Task: estimate the r2SCAN+rVV10 with HSE06 band edges result for Ba3P4(010) [Fdd2] on top of Ba2ZnN2(001) [I4/mmm].
Answer: valence offset (film less substrate) -0.676 eV and conduction offset (film less substrate) -0.789 eV

Q: What does r2SCAN with HSE06 band edges give for Cr on Cu's site in CuBSe2 [Pna21] (remark: further charges may be stable)?
A: The transition level above valence band (+1/0) is 0.67 eV and the transition level below conduction band (+1/0) is 1.93 eV.

Q: What does PBEsol ΔSCF, scaled to measurement give for LaY(BO3)2 [Pmn21]?
A: The estimated energy of Ce³⁺'s lowest 4f-5d absorption is 3.66 eV.

Q: What does r2SCAN meta-GGA give for ScGe3 [P63/mmc] (remark: doubtful)?
A: The density of states within about 0.2 eV of the Fermi level is 0.527 states/eV per atom.

Q: What does WC give for MgZnSe2 [Pmn21]?
A: The energy of formation is -0.89 eV/atom.

Task: estimate the r2SCAN meta-GGA result for Fe3NiSi4 [R3].
Answer: elastic constant (C15) -1.9 GPa

Task: estimate the r2SCAN+rVV10 result for the potassium fluoride (100) [Fm-3m]/silver aluminum telluride (110) [I-42d] interface.
Answer: work of separation 0.378 J/m², shortest distance across 1.73 Å and interface dipole -1.47 eV

Q: What does r2SCAN+rVV10 with HSE06 band edges give for copper(I) iodide (110) [F-43m] on top of argon(110) [Fm-3m]?
A: The valence offset (film less substrate) is 5.52 eV and the conduction offset (film less substrate) is -2.34 eV.